Computed values

Li4Ba in P63/mmc, #194
functional: r2SCAN
atomic volume: 30.8 Å³ per atom
measured: volume = 30.88 Å³/atom (293 K, diffraction)

Pb3SnS4 in C2/m, #12, +0.75% equibiaxial strain in (001)
functional: r2SCAN
strain energy: 0.997 meV/atom
mean in-plane stress σ_∥ (positive = tensile): 0.811 GPa

Sc2SeS2 in Immm, electrons
functional: r²SCAN + SOC
absolute Seebeck coefficient S(T = 300 K) at doping level N = 1e+18 cm⁻³: -458 uV/K
absolute Seebeck coefficient S(T = 300 K) at doping level N = 1e+19 cm⁻³: -267 uV/K
absolute Seebeck coefficient S(T = 300 K) at doping level N = 1e+20 cm⁻³: -134 uV/K
absolute Seebeck coefficient S(T = 300 K) at doping level N = 1e+21 cm⁻³: -77 uV/K

Ga4NP2Sb in Pmm2, neutral Ga vacancy (next to 2 N), 32-atom cell, from the pure elements
functional: r2SCAN
E_form: 0.18 eV

YZr3Co8 in R3m, #160
functional: r2SCAN
E_form: -0.17 eV atom⁻¹

Cs2CaTe2 in Ibam, #72
functional: the RPA on formation and cohesion (on r²SCAN's orbitals)
formation energy in the random phase approximation: -1.47 eV atom⁻¹

CsCaInS3 in Cmcm, #63
functional: r²SCAN+rVV10
convex hull distance ΔE_hull: 67 meV/atom
crystal binding energy relative to isolated atoms: 4.05 eV atom⁻¹
D_calc: 3.60 g/cc

K2UOs3O12 in C2, #5
functional: r2SCAN
number of electrons in occupied 5d states per Os atom: 5.2
Os 5d-band center vs. E_F (occupied states): -4.82 eV
number of electrons in occupied 2p states per O atom: 4.7
O 2p-band center vs. E_F (occupied states): -4.20 eV

Ca2PtAl4Ge2 in I4/mmm, #139
functional: r2SCAN
DOS(E_F): 0.19 per eV per atom

Ag3InF6 in P42/mcm
functional: DD-RSH-CAM with spin-orbit coupling
theoretical VBM–CBM gap: 4.66 eV

Ag2BiZnF8 in P2/m, #10
functional: HSE06
high-frequency relative permittivity: 5.94
index of refraction: 2.44
Δn: 1.911
reflectance R (hν < E_g): 0.175
α_el: 25.1 Å³ per formula unit

Ti3O in Pmma, (111) surface
functional: r2SCAN
workfunction: 3.83 eV

LiInP2O7 in P21, #4
functional: r2SCAN
remark: signs depend on the cell's orientation
linear electro-optic coefficient r43: 0.35 pm/V
linear electro-optic coefficient r63: -0.32 pm/V
linear electro-optic coefficient r22: 0.29 pm/V
linear electro-optic coefficient r61: 0.12 pm/V
linear electro-optic coefficient r32: 0.11 pm/V
linear electro-optic coefficient r12: 0.10 pm/V

Sr2RhGe in R3m, #160
functional: linear response in r²SCAN
electron-phonon interaction constant λ: 0.50

Cs3TlPb2(CO3)2AtF3 in P-6m2
functional: r2SCAN
atomic volume: 22.4 Å³ per atom

CuFeTeO6 in P42nm, #102
functional: r²SCAN+U
bulk-to-shear modulus ratio: 2.00
longitudinal wave velocity: 7.38 km s⁻¹
transverse wave speed c_T: 4.04 km s⁻¹
average acoustic velocity: 4.50 km s⁻¹
Θ_D: 612 K
κ_min: 1.8 W m-1 K-1